r2SCAN meta-GGA predicts that Ti4AuSnC2 (space group P-6m2) has a Ti 3d partial density of states at the Fermi level per eV per Ti atom of 0.99, an Au 5d partial density of states at the Fermi level per eV per Au atom of 0.11, a Sn 5s partial density of states at the Fermi level per eV per Sn atom of 0.017, a Sn 5p partial density of states at the Fermi level per eV per Sn atom of 0.13 and a C 2p partial density of states at the Fermi level per eV per C atom of 0.092. r2SCAN meta-GGA gives brannerite-type ThTi2O6 a C44 of 93.7 GPa, a C55 of 83.9 GPa, a C66 of 47.8 GPa, a C15 of 23.4 GPa, a C25 of -3.8 GPa and a C35 of -29.6 GPa. PET-OMAD-S (machine-learned potential) predicts that Ba2MgAl2As4 (space group C2/m) has a bulk modulus B_0 of 45 GPa. r2SCAN meta-GGA predicts that zircon-type TmVO4 has a volume per atom of 13.0 Å³ per atom. As measured, TmVO4 (I41/amd) has a volume of 12.66 Å³/atom (diffraction). r2SCAN with HSE06 band edges gives a fluorine dopant on an oxygen site in Lu2ZrO5 (space group Cmcm) (site 8f at 0 0.05 0.62, in the growth that favours it most) a formation energy for E_F in the middle of the band gap of -0.97 eV. HSE06 hybrid DFT gives ordered MnS0.75Se0.25 (space group Cm) (on the lattice of Cd4S3Se) a largest on-site spin moment of 4.648 Bohr magnetons. r2SCAN meta-GGA gives Ba6Au5As (space group Immm) a real part of the dielectric constant at a wavelength of 633 nm of -2.2 and a dielectric loss factor ε″ at 633 nm wavelength of 9.3. r2SCAN meta-GGA predicts that CeNi5In (space group P63/mmc) has a Ce 5d partial density of states at the Fermi level per eV per Ce atom of 0.30, a Ce 4f partial density of states at the Fermi level per eV per Ce atom of 1.38, a Ni 3d partial density of states at the Fermi level per eV per Ni atom of 0.79, an In 5s partial density of states at the Fermi level per eV per In atom of 0.065 and an In 5p partial density of states at the Fermi level per eV per In atom of 0.35. HSE06 hybrid DFT gives a gallium dopant on a scandium site in non-crystalline Sc2O3 (mean over sites) (remark: this method failed its lab check; a learned potential made the glass) a donor level (1+/0) above E_v of 0.77 eV, a donor level (1+/0) below E_c of 4.72 eV, an acceptor level (0/1-) above E_v of 5.06 eV, an acceptor level (0/1-) below E_c of 0.43 eV, a double acceptor level (1-/2-) above E_v of 4.14 eV and a double acceptor level (1-/2-) below E_c of 1.35 eV. r2SCAN+U gives In3NpBr6 (space group P21/c) a Np–Br nearest-neighbor distance of 2.91 Å and an In–Br nearest-neighbor distance of 3.21 Å. r2SCAN meta-GGA gives amorphous La55Si36Y9 oxynitride with 20% N (remark: a learned potential made the glass) a computed electronic band gap taking tail states into account of 3.388 eV. r2SCAN meta-GGA predicts that KRhUS3 (space group Cmcm) has a computed E_g (with SOC) of 0.00 eV. r2SCAN meta-GGA gives Sr2IrCuAl4 (space group Amm2) a real part of the dielectric constant at a wavelength of 633 nm of -5.6 and a dielectric loss factor ε″ at 633 nm wavelength of 11. r2SCAN+U gives Ba2CaCuCr2F14 (space group C2/c) an rms displacement u_rms of Cu along [100] at T = 298 K of 0.097 Å, a b-axis RMS displacement of Cu at 298 K of 0.089 Å, a 298 K rms displacement ⟨u_c²⟩^(1/2) of copper atoms of 0.082 Å, an rms displacement u_rms of Cr along [100] at T = 298 K of 0.083 Å, a b-axis RMS displacement of Cr at 298 K of 0.078 Å and a 298 K rms displacement ⟨u_c²⟩^(1/2) of chromium atoms of 0.082 Å. r2SCAN meta-GGA predicts that Ba6Ru2ON6 (space group R-3) has a root-mean-square displacement of Ba along one axis at 0 K of 0.041 Å, a root-mean-square displacement of Ru along one axis at 0 K of 0.038 Å, a root-mean-square displacement of O along one axis at 0 K of 0.066 Å and a root-mean-square displacement of N along one axis at 0 K of 0.070 Å. optB88-vdW gives LuScMn2Ru2Si4 (space group C222) (remark: doubtful: it includes the strain energy of another functional's geometry) a formation enthalpy of -0.64 eV/atom.